[HSE06@PBE] Ga3AlN4 (P3m1, No. 156), +1.6% uniaxial strain along [0001], other dimensions held: computed lowest direct bandgap = 3.388 eV; vs experiment: Ga3AlN4 (alloy, P63mc): band gap 3.95 eV (film, 106 nm, 300 K, spectroscopic ellipsometry)
[PBEsol, harmonic] Ca14CdZnO16 (P4/mmm, No. 123): lowest Γ-point optical phonon frequency (PBEsol, negative if imaginary) = -149 cm⁻¹, highest Γ-point phonon frequency without LO-TO splitting (PBEsol) = 485 cm⁻¹, min ω_ph(q) over cell-doubling q (PBEsol, < 0 if imaginary) = -148 cm⁻¹, largest imaginary phonon frequency from PBEsol (shown as negative, 0 if none) = -149 cm⁻¹, ω_max (PBEsol phonons) = 552 cm⁻¹
[r²SCAN+rVV10] CsTbCdTe3 (Cmcm, No. 63): vibrational Helmholtz free energy at 50 K = 14 meV atom⁻¹, vibrational Helmholtz free energy at 100 K = 5 meV atom⁻¹, vibrational Helmholtz free energy at 200 K = -28 meV atom⁻¹, vibrational Helmholtz free energy at 298 K = -74 meV atom⁻¹, vibrational Helmholtz free energy at 600 K = -258 meV atom⁻¹, vibrational Helmholtz free energy at 1000 K = -563 meV atom⁻¹
[HSE06 hybrid DFT] SrBiO3 (C2/c, No. 15): computed E_g^dir = 1.44 eV, computed band gap including spin-orbit coupling = 1.30 eV, computed smallest same-k valence-to-conduction gap with SOC = 1.35 eV
[r²SCAN+rVV10] Ba6In2NF (Fm-3m, No. 225): optical absorption per unit volume of a small spherical particle in water between 400 and 700 nm = 25 μm²/μm³, optical absorption per unit volume of a small spherical particle in water between 700 and 1350 nm = 10 μm²/μm³
[r2SCAN meta-GGA] LaYMn2Si2 (P4mm, No. 99) (remark: metallic, and in good metals electrons carry most of the heat): B/G = 1.40, longitudinal wave speed c_L = 5.23 km s⁻¹, shear-wave speed c_s = 3.16 km s⁻¹, average speed of sound = 3.50 km s⁻¹, Debye temp. = 379 K, κ_L,min = 0.85 W m⁻¹ K⁻¹
[r²SCAN+DMFT at 600 K with a fixed double counting, paramagnetic] Fe2Ir (Cmcm, No. 63): DMFT bandgap E_g in the PM phase = 0.0 eV, largest unscreened (instantaneous) local moment along one axis within DMFT = 2.65 μ_B, largest long-lived local moment along one axis in paramagnetic DMFT = 2.36 μ_B
[r²SCAN with spin–orbit coupling] Ac2Be2SiO7 (P-421m): VB spin splitting = 0.00 meV, spin splitting of the conduction band = 0.00 meV
[r²SCAN+U] Ba3Ni2O6 (I4/mmm): elastic constant C11 = 164 GPa, elastic constant C12 = 79.9 GPa, elastic constant C13 = 59.4 GPa, elastic constant C33 = 155 GPa, elastic constant C44 = 40.9 GPa, elastic constant C66 = 62.0 GPa
[r²SCAN+rVV10 with HSE06 band edges] AgIn3P2Se2 (P-4m2), Se vacancy (remark: further charges may be stable): transition level (0/2+) above E_v = 0.15 eV, transition level (0/2+) below E_c = 0.79 eV
[r²SCAN+rVV10] film of fcc copper(100) on orthorhombic yttrium orthoaluminate (001), coincidence cell 4 (remark: this method failed a lab check: work of separation): interface separation energy = 1.29 J/m²
[r2SCAN meta-GGA] Cu2AuSn4 (R-3m, No. 166): intensity reflection coefficient at 450 nm = 77 %, intensity reflection coefficient at 550 nm = 79 %, intensity reflection coefficient at 633 nm = 76 %, intensity reflection coefficient at 650 nm = 76 %